Simulation summary

crystal; space group; method; result; expt.
BiSb3Te6; P21/m; r2SCAN+rVV10; "computed logarithmic volume derivative of the minimum direct bandgap -0.75 eV; bulk modulus 22.2 GPa"; BiSb3Te6 (alloy, R-3m): bulk modulus = 39 GPa (ultrasonic pulse-echo)
CsFe2P5O16; Pc, No. 7; r2SCAN+U; "computed logarithmic volume derivative of the minimum direct bandgap -2.63 eV; d(log moment)/d(log volume) 0.00; bulk modulus 49.7 GPa"; -
CsMnCl3; Pm-3m, No. 221; r2SCAN+U+rVV10; "computed logarithmic volume derivative of the minimum direct bandgap -2.99 eV; d(log moment)/d(log volume) 0.11; bulk modulus 37.7 GPa"; -
CuMoO4; P-1, No. 2; r2SCAN; "computed logarithmic volume derivative of the minimum direct bandgap 2.36 eV; d(log moment)/d(log volume) 0.11; bulk modulus 57.1 GPa"; bulk modulus = 68 GPa (γ, third-order Birch-Murnaghan fit, B' = 3.1, high-pressure powder XRD)
SrVO(PO4); C2/c; r2SCAN+U; "computed logarithmic volume derivative of the minimum direct bandgap 0.11 eV; d(log moment)/d(log volume) 0.21; bulk modulus 120 GPa"; -
Ag3Cr3TiS8; Cm, No. 8; r2SCAN; "computed logarithmic volume derivative of the minimum direct bandgap 2.35 eV; d(log moment)/d(log volume) 0.32; bulk modulus 62.5 GPa"; -